First-principles data

Compound	Space group	Case	Method	Mean atomic volume [Å3/atom]	measured
Ag4TiTe4	Ama2	-	r²SCAN+rVV10	25	-
SnGa$_{6}$Ag	P$\bar{1}$, #2	-	r2SCAN	20	-
NbGaO$_{4}$	F$\bar{4}$3m, #216	-	MACE-MPA-0 (machine-learned potential)	26	NbGaO4 (C2): volume 12.59 Å³/atom (diffraction)
Cu$_{2}$Pt$_{9}$Ti	I4/mmm, #139	I4/mmm ordered phase, 67% dissimilar pairs	r2SCAN	15	-
MgCaC$_{2}$N$_{4}$	P2/m, #10	-	vdW-DF3-opt1	12	-
FeNaF$_{6}$	P4$_{2}$nm, #102	-	r²SCAN+U	14	-
K2PbZr3O8	R3m	-	r2SCAN	17	-
Rh$_{2}$AlSi	P4/mmm, #123	-	optPBE-vdW	14	-
KNaSe	Pnma	-	r²SCAN+rVV10	27	volume 28.00 Å³/atom (diffraction)
GaIn$_{7}$Ba$_{2}$	P$\bar{4}$m2, #115	-	r2SCAN	29	-
GaV$_{4}$Ge	P4/mmm, #123	-	PBEsol	13	-
VOF$_{2}$	P1, #1	-	r²SCAN+U	12	-